Computed values

compound, space group, case, theory, remark, result, lab value
YRh2Ge2, I4/mmm, -, WC, -, density of states within about 0.2 eV of the Fermi level 0.495 states/eV per atom, -
beta-brass (CuZn), Pm-3m, at 12 GPa, GGA-PBEsol, doubtful, density of states within about 0.2 eV of the Fermi level 0.234 states/eV per atom, -
Au3Pb, Pm-3m, -, vdW-DF, -, density of states within about 0.2 eV of the Fermi level 0.324 states/eV per atom; mean Fermi velocity 8.617 10⁵ m/s; shear modulus (Hill average) 8.85 GPa; Young's modulus (Hill average) 25.55 GPa; elastic constant C11 84.08 GPa; elastic constant C12 72.19 GPa, -
Mo, -, -, revPBE, -, "density of states within about 0.2 eV of the Fermi level 0.629 states/eV per atom; mean Fermi velocity 7.775 10⁵ m/s; Drude plasma energy (mean over directions) 8.447 eV; resistivity times mean free path, ρλ (mean over directions) 6.156 10⁻¹⁶ Ω m²", "plasma energy 7.5 eV; Mo (Im-3m): product of resistivity and mean free path 6.2 10⁻¹⁶ Ω m² (film, 295 K, by Fuchs' model, Fuchs-Sondheimer fit of resistivity against thickness)"
blue gold (AuIn2), -, at 3 GPa, GGA-PBE, -, density of states within about 0.2 eV of the Fermi level 0.330 states/eV per atom; mean Fermi velocity 11.65 10⁵ m/s, -
TaVC2, P-3m1, on the lattice of MoVC2, r²SCAN, -, "density of states within about 0.2 eV of the Fermi level 0.623 states/eV per atom; mean Fermi velocity 3.491 10⁵ m/s; Drude plasma energy (mean over directions) 5.033 eV; Drude plasma energy (in the basal plane) 5.187 eV; Drude plasma energy (along c) 4.710 eV; resistivity times mean free path, ρλ (mean over directions) 8.013 10⁻¹⁶ Ω m²", -
InBNSb, R3m, -, vdW-DF-cx, -, density of states within about 0.2 eV of the Fermi level 0.133 states/eV per atom, -
C1 N2 Ti3, I4/mmm, constrained to the Zr3CN2 lattice, GGA-PBEsol, -, "density of states within about 0.2 eV of the Fermi level 0.458 states/eV per atom; Drude plasma energy (mean over directions) 4.775 eV; Drude plasma energy (in the basal plane) 5.510 eV; Drude plasma energy (along c) 2.774 eV; resistivity times mean free path, ρλ (mean over directions) 10.70 10⁻¹⁶ Ω m²; resistivity times mean free path, ρλ (in the basal plane) 8.318 10⁻¹⁶ Ω m²", -
body-centered cubic Na, -, "[110], [001] shear strain component = +3.38%", LDA, -, "density of states within about 0.2 eV of the Fermi level 0.457 states/eV per atom; mean Fermi velocity 10.77 10⁵ m/s; Drude plasma energy (mean over directions) 6.055 eV; resistivity times mean free path, ρλ (mean over directions) 13.93 10⁻¹⁶ Ω m²", unstrained Na (Im-3m): plasma energy 5.7 eV (by fitting optical data)
rock-salt HfN, Fm-3m, -1.2% biaxial strain in the (110) plane, GGA-PBEsol, -, "density of states within about 0.2 eV of the Fermi level 0.297 states/eV per atom; mean Fermi velocity 10.97 10⁵ m/s; Drude plasma energy (mean over directions) 9.399 eV; resistivity times mean free path, ρλ (mean over directions) 6.416 10⁻¹⁶ Ω m²; energy relative to the unstrained cell 5.868 meV/atom; mean in-plane stress, positive in tension -6.924 GPa", "HfN (Fm-3m): plasma energy 8.09 eV (film, 295 K, Drude-Lorentz fit to published optical spectra)"
Ta, Im-3m, -, revPBE, -, "density of states within about 0.2 eV of the Fermi level 1.353 states/eV per atom; mean Fermi velocity 5.838 10⁵ m/s; Drude plasma energy (mean over directions) 8.615 eV; resistivity times mean free path, ρλ (mean over directions) 4.350 10⁻¹⁶ Ω m²", "plasma energy 7.2 eV (295 K, Drude fit)"
L12 ScAl3, Pm-3m, -1.5% biaxial strain in the (110) plane, r²SCAN, -, "density of states within about 0.2 eV of the Fermi level 0.295 states/eV per atom; mean Fermi velocity 7.912 10⁵ m/s; Drude plasma energy (mean over directions) 5.974 eV; resistivity times mean free path, ρλ (mean over directions) 12.95 10⁻¹⁶ Ω m²; energy relative to the unstrained cell 5.454 meV/atom; mean in-plane stress, positive in tension -3.575 GPa", -
Al2 Mo1, P6/mmm, -, r²SCAN, -, "density of states within about 0.2 eV of the Fermi level 0.514 states/eV per atom; mean Fermi velocity 4.026 10⁵ m/s; Drude plasma energy (mean over directions) 5.023 eV; Drude plasma energy (in the basal plane) 5.012 eV; Drude plasma energy (along c) 5.044 eV; resistivity times mean free path, ρλ (mean over directions) 10.30 10⁻¹⁶ Ω m²", -
Al2 C2 Sn1, P-3m1, -, GGA-PBE, -, density of states within about 0.2 eV of the Fermi level 0.243 states/eV per atom, -
As1 Si1 W1, P4/nmm, -, r²SCAN, -, "density of states within about 0.2 eV of the Fermi level 0.481 states/eV per atom; Drude plasma energy (mean over directions) 4.378 eV; Drude plasma energy (in the basal plane) 4.696 eV; Drude plasma energy (along c) 3.661 eV; resistivity times mean free path, ρλ (mean over directions) 12.71 10⁻¹⁶ Ω m²; resistivity times mean free path, ρλ (in the basal plane) 11.34 10⁻¹⁶ Ω m²", -
Hf2WCN2, P3m1, -, GGA-PBE, -, density of states within about 0.2 eV of the Fermi level 0.521 states/eV per atom, -
Ge1 P3, R-3m, constrained to the SnP3 lattice, WC, -, density of states within about 0.2 eV of the Fermi level 0.251 states/eV per atom, -
(001)-oriented orthorhombic NiSi surface, Pnma, 8.4 Å thick film, r²SCAN, -, density of states within about 0.2 eV of the Fermi level 0.420 states/eV per atom, -
NiAs-type IrSn, -, under biaxial strain of -1.6% in the (0001) plane, r²SCAN, -, "density of states within about 0.2 eV of the Fermi level 0.350 states/eV per atom; mean Fermi velocity 8.830 10⁵ m/s; Drude plasma energy (mean over directions) 6.593 eV; Drude plasma energy (in the basal plane) 7.148 eV; Drude plasma energy (along c) 5.311 eV; resistivity times mean free path, ρλ (mean over directions) 11.08 10⁻¹⁶ Ω m²", -
(001)-oriented Sb2 Zn1 surface, Pa-3, 9.8 Å thick film, r²SCAN+D4, -, density of states within about 0.2 eV of the Fermi level 0.348 states/eV per atom, -
L12 ScPt3, Pm-3m, -, RPBE, -, density of states within about 0.2 eV of the Fermi level 0.670 states/eV per atom; mean Fermi velocity 3.936 10⁵ m/s, -
Mo1 Zr1, Pm-3m, constrained to the TiMo lattice, r²SCAN, -, "density of states within about 0.2 eV of the Fermi level 1.265 states/eV per atom; mean Fermi velocity 5.596 10⁵ m/s; Drude plasma energy (mean over directions) 9.847 eV; resistivity times mean free path, ρλ (mean over directions) 3.773 10⁻¹⁶ Ω m²", -
As2 Ge1 Pb1, R3m, -, PBE+D3(BJ), -, density of states within about 0.2 eV of the Fermi level 0.157 states/eV per atom; mean Fermi velocity 3.449 10⁵ m/s, -
ZrC2, P6/mmm, -, r²SCAN+SOC, -, density of states within about 0.2 eV of the Fermi level 0.292 states/eV per atom; mean Fermi velocity 8.550 10⁵ m/s, -